| formula | symmetry | system | method | result | measured |
|---|---|---|---|---|---|
| intermetallic LiHfPtTl | F-43m | temperature: 300 | self-consistent phonons (a learned potential corrected by r2SCAN+rVV10, on DFT's structure as the potential relaxed it when warm) | lowest static phonon frequency in the supercell at 300 K (SCPH, r2SCAN-corrected potential) 40 cm^-1; SCPH static frequency of the lowest cell-doubling phonon at 300 K with an r2SCAN-corrected MLIP 55 cm^-1; lowest static optical phonon frequency at Γ (SCPH, r²SCAN-corrected potential, 300 K) 122 cm^-1; static ω of the lowest optical phonon at Γ (if polar, T = 300 K, SCPH, r²SCAN-corrected ML potential) 122 cm^-1; anharmonicity measure σ at 300 K from SCPH with an r2SCAN+rVV10-corrected potential 0.17; SCPH atomic volume at 300 K using an r2SCAN-corrected potential 17.28 Å³ per atom | - |
| chalcopyrite zinc tin arsenide | - | temperature: 300 | self-consistent phonons (a learned potential corrected by r2SCAN, on DFT's structure as the potential relaxed it when warm) | lowest static phonon frequency in the supercell at 300 K (SCPH, r2SCAN-corrected potential) 36 cm^-1; SCPH static frequency of the lowest cell-doubling phonon at 300 K with an r2SCAN-corrected MLIP 50 cm^-1; lowest static optical phonon frequency at Γ (SCPH, r²SCAN-corrected potential, 300 K) 64 cm^-1; static ω of the lowest optical phonon at Γ (if polar, T = 300 K, SCPH, r²SCAN-corrected ML potential) 64 cm^-1; degree of anharmonicity at 300 K with zero-point vibrations included (SCPH, ML potential corrected to r2SCAN) 0.19; SCPH atomic volume at 300 K using an r2SCAN-corrected potential 25.48 Å³ per atom | volume = 25.04 Å³/atom (diffraction) |